DFT results

Formula, Symmetry, Case, Theory, Remark, Result, lab value
rhombohedral Ir3NiB3, R-3, -, r2SCAN meta-GGA, -, C11 383 GPa; C12 242 GPa; C13 195 GPa; C33 316 GPa; C44 104 GPa; C14 6.3 GPa, -
tetragonal ZnMgLi2As2, P-4m2, "superlattice, 1/1 stacking", MS2, -, computed VBM–CBM gap 1.37 eV, -
monoclinic SnAg2AsTe4, P2/m, -, r²SCAN+rVV10, -, free-carrier plasma energy without interband screening 3.71 eV; smallest principal value of unscreened ħω_p 3.46 eV; energy of the lowest plasmon mode 15.78 eV; localized surface plasmon resonance quality factor −ε1/ε2 at 633 nm 0.06; solar absorptance at zero transmittance 38 %; daylight transmittance of a 10 nm film 12 %, -
Imma SiB3(110) on R-3m LaCuO2(01-12), -, -, r²SCAN+rVV10 with HSE06 band edges, -, Ev(SiB3) - Ev(LaCuO2) 1.41 eV; Ec(SiB3) - Ec(LaCuO2) -0.22 eV, -
cubic Cs3SO4H, P-43m, uniaxial strain ε = +1% along [111], GGA-PBEsol, -, volume per atom 23.2 Å^3/atom, -
monoclinic VRhTe4, Cm, -, r²SCAN+rVV10, -, "resistivity × MFP, worst axis 98.0 ×10⁻¹⁶ Ω m²", -
trigonal Al2PrSi2, P-3m1, -, r2SCAN meta-GGA, -, TCR at room temperature 0.39 % per K; volume resistivity at 77 K 2.4 uOhm cm; lowest 8 nm nanowire resistivity among the three axes at room temperature 24 uOhm cm; 300 K current-weighted mean free path of conduction electrons 11 nm; Drude relaxation time at room temperature 13 fs; electron thermal conductivity ke at room temperature (WF law) 40 W/(m·K), -
hexagonal CuZr5Ge3, P63/mcm, -, r2SCAN meta-GGA, -, reflectance (λ = 450 nm) 45 %; reflectance (λ = 550 nm) 48 %; reflectance (λ = 633 nm) 49 %; reflectance (λ = 650 nm) 49 %, -
RbMnSb, P4/nmm, -, SCAN, -, volume per atom 31.5 Å^3/atom, volume = 31.60 Å³/atom (diffraction)
monoclinic Rb6Br5F, C2/m, -, r²SCAN+rVV10, -, heat of formation -2.10 eV/atom, -
tetragonal Ti2Ba2CsF11, I-4m2, -, r²SCAN+U, -, magnetic moment at the Ti site 0.72 μ_B, -
rhombohedral Au2Sr3, R-3, "(10-11) facet, outermost layer Au, subsurface Sr", r2SCAN meta-GGA, -, surface energy per unit area 0.47 J m-2, -
rhombohedral Au3SbS3, R3c, H interstitial, r²SCAN with HSE06 band edges, -, ε(0/+) − Ev 1.46 eV; Ec − ε(0/+) 0.55 eV; ε(-/0) − Ev 1.63 eV; Ec − ε(-/0) 0.38 eV, -
rhombohedral Au4Th3, R-3, -, r2SCAN meta-GGA, -, C15 0.5 GPa, -
monoclinic U2AgNa2Se6, C2/m, -, r²SCAN+rVV10, -, EFG tensor eigenvalue Vzz for Na -0.182 ×10²¹ V/m²; EFG asymmetry parameter η at the Na site 0.27; abs(CQ) for Na 0.458 MHz; position of the highest-frequency peak in the sodium NQR spectrum 0.232 MHz; EFG tensor eigenvalue Vzz for Ag 2.60 ×10²¹ V/m²; EFG asymmetry parameter η at the Ag site 0.90, -
cubic NbAmRa2O6, Fm-3m, -, r2SCAN meta-GGA, -, effective valence band density of states (300 K) 2.3e+20 cm^-3; ΔE to next VB (same spin) 0.00 eV; magnitude of the VBM offset between spin channels 2.52 eV, -
tetragonal GaAgAt4, I-4, -, r²SCAN+rVV10, -, hole effective mass in the ab plane 1.0 m_0; hole eff. mass (c direction) 1.0 m_0, -
orthorhombic WTaAs2, Imm2, -, DFT-LDA, -, heat of formation -0.29 eV/atom, -
orthorhombic WO3 (tungsten trioxide), P212121, -, r2SCAN meta-GGA, -, "wavenumber of the most intense infrared band 627 cm^-1; integrated molar absorption coefficient of the strongest IR band 2180 km/mol; total integrated IR intensity 9122 km/mol; ωLO,max 1072 cm^-1", -
monoclinic WYN3, Pm, -, GGA-PBEsol, -, heat of formation -1.05 eV/atom, -
rhombohedral InAu2Mg4, R-3m, "(10-11) facet, 7.9 Å slab", r2SCAN meta-GGA, -, surface energy per unit area 0.81 J m-2, -
orthorhombic AuCuRhSc, Pmmm, -, r2SCAN meta-GGA, -, C11 232 GPa; C12 128 GPa; C13 123 GPa; C22 232 GPa; C23 123 GPa; C33 234 GPa, -
tetragonal Be2WTa2, P4/mbm, -, r2SCAN meta-GGA, -, mean interband ε″ (800–2500 nm) 34, -
LaZn2AlGe, P4/nmm, -, r2SCAN meta-GGA, -, wavelength of the reflectance dip 460 nm; reflectivity at the bottom of the spectral dip 54 %, -
NaScCl4, Pbcn, -, HSE06 hybrid DFT, -, computed VBM–CBM gap 5.34 eV, -
hexagonal Os2Mg4LiH13, P63/mmc, "Os antisite on the Mg site, 4e (0, 0, 0.15)", r²SCAN with HSE06 band edges, further charges may be stable, ε(0/+) − Ev 2.03 eV; Ec − ε(0/+) 2.56 eV; ε(2-/0) − Ev 2.85 eV; Ec − ε(2-/0) 1.74 eV; ε(4-/2-) − Ev 3.79 eV; Ec − ε(4-/2-) 0.80 eV, -
monoclinic SrBa3Ge2, P21/m, -, GGA-PBEsol, -, D_calc 4.98 g cm⁻³; energy relative to the most stable decomposition products -1 meV/atom; electronic density of states at the Fermi level N(EF) 0.02 per eV per atom, -
orthorhombic MoW5Ta6, Immm, -, r2SCAN meta-GGA, -, plasma energy ħω_p 7.31 eV; rms Fermi velocity ⟨v_F²⟩^(1/2) 6.54 ×10⁵ m/s; ρ0λ product 6.94 ×10⁻¹⁶ Ω m²; plasma frequency along the direction where it is lowest 7.03 eV; largest principal plasma frequency 7.83 eV; product of resistivity and electron mean free path along the most favourable axis 6.21 ×10⁻¹⁶ Ω m², -
tetragonal Ti3CrC2N2, P4mm, "neutral N vacancy (next to 4 Cr and 2 Ti), 32-atom supercell", r2SCAN meta-GGA, -, electronic density of states near the Fermi level (within about 0.4 eV) 0.211 states/eV per atom; net spin magnetisation per cell 0.000 μ_B; highest spin magnetic moment among all atomic sites 2.484 μ_B, -
BaTiO3/KTaxNb1−xO3 (x = 0.5) heterostructure on SrTiO3(001), -, -, a dielectric-dependent hybrid with spin–orbit coupling, -, Ev(BaTiO3) - Ev(KTa0.5Nb0.5O3) 0.490 eV; computed band gap of BaTiO3 3.203 eV; computed band gap of KTa0.5Nb0.5O3 3.378 eV, -
Al8PAs5Sb2, R3m, -, GGA-PBEsol, -, reciprocal of the direction-averaged inverse hole effective mass 0.274 m_0; G_VRH 36.65 GPa; E_VRH 93.10 GPa; single-crystal elastic constant C11 122.6 GPa; single-crystal elastic constant C12 42.30 GPa, -
cubic Ca6Al7O16 (C12A7 electride), I-43d, "neutral O vacancy, 16c site (0.07, 0.07, 0.07), under O-rich conditions", r2SCAN meta-GGA, -, formation energy of the unrelaxed defect 6.57 eV, -